Crystal & Symmetry & Case & Method & Remark & Highest optical phonon frequency at Γ [1/cm] & expt. \\
\hline
NdRu2P2 & I4/mmm & - & r2SCAN & has imaginary modes; without LO-TO splitting & 384 & - \\
Pb2Hg4Se3S3 & P1 & +2% biaxial strain in the (001) plane & r2SCAN & without LO-TO splitting & 264 & - \\
Y3IrO6 & R-3 & - & r2SCAN & without LO-TO splitting & 639 & - \\
CuK4Br5 & R3m & - & PET-MAD-S 1.6 (machine-learned potential) & without LO-TO splitting & 204 & - \\
AgAuSrBa & F-43m & - & HSE06 & without LO-TO splitting & 107 & - \\
In7N2P2Sb3 & R3m & - & PET-OMat-S (machine-learned potential) & without LO-TO splitting & 476 & - \\
GaSrAsO & P6_3mc & - & HSE06 & without LO-TO splitting & 650 & - \\
L12 SnNi3 & - & - & r2SCAN & without LO-TO splitting & 261 & - \\
Co3KCs2Se6 & C2/m & ε_biax = +1.2% in the (100) plane & MACE-MPA-0 (machine-learned potential) & without LO-TO splitting & 237 & - \\
AlNi2Pd & P4/mmm & - & EAM (force field) & without LO-TO splitting & 302 & - \\
dimanganese nitride & P6_3/mmc & +3.6% (0001) biaxial strain, out-of-plane dimension fixed & HSE12s & without LO-TO splitting & 609 & - \\
Y3MnO7 & C2221 & - & r2SCAN+U & without LO-TO splitting & 683 & - \\
magnesite (magnesium carbonate) & R-3c & - & PBEsol & without LO-TO splitting & 1448 & highest zone-centre phonon 1446 cm⁻¹ (single crystal, Raman) \\
urea phase IV (CH4N2O) & - & at 2 GPa & HSE06+D3(BJ) & without LO-TO splitting & 3652 & - \\
Ag2LiSi & Fm-3m & - & r2SCAN & without LO-TO splitting & 335 & - \\
Al3PAs2 & I-4m2 & +1.6% (110) biaxial strain, out-of-plane dimension fixed & r2SCAN & without LO-TO splitting & 422 & - \\